First-principles data

| formula | space group | theory | result | experiment |
|---|---|---|---|---|
| Hf3MoN4 | P-6m2, hexagonal | DFT (PBEsol) | density 12.99 g/cm³; mean distance to the nearest neighbour 2.212 Å; lattice constant a 3.055 Å; lattice constant c 10.87 Å; mean distance from the Hf site to its 6 nearest neighbours 2.240 Å | - |
| CdSn4Te5 | R-3m, rhombohedral | r²SCAN+rVV10 | density 6.59 g/cm³; energy above competing phases 25 meV/atom; cohesive energy 3.08 eV/atom; states at Fermi level 0.01 per eV per atom | - |
| MgH2SO4F2 | Pnma, orthorhombic | HSE06+D3 | net moment 0.00 μB/atom | - |
| NaFeO3 | Fd-3m | DFT (PBE) | energy of formation -1.23 eV/atom | - |
| ScZr3As4 | P4/mmm, tetragonal | DFT (r2SCAN) | volume 20.3 Å³/atom | - |
| double perovskite Ba2LuOsO6 | - | DFT (r2SCAN) | density 8.51 g/cm³; cohesive energy 6.11 eV/atom | - |
| Na3As-type Na3Sb | - | GW (G₀W₀@PBE) | calculated band gap 1.02 eV | band gap 1.1 eV (α) |
| HgF2 | Fm-3m | optB88-vdW | volume 14.9 Å³/atom | volume 14.17 Å³/atom (diffraction) |
| CaY2ThTe6 | P21/m, monoclinic | hybrid DFT (HSE06) | calculated band gap 1.68 eV | - |
| scheelite-type BaMoO4 | - | PET-OMAD-S (machine-learned potential) | volume 16.5 Å³/atom | volume 16.67 Å³/atom (298 K, diffraction) |
| CaThV2O8 | I-4m2, tetragonal | DFT (r2SCAN) | calculated Kane energy of the transition across the least direct gap 0.00 eV | - |
| Ta3WC4 | Pm-3m, cubic | DFT (r2SCAN) | energy of formation -0.44 eV/atom | - |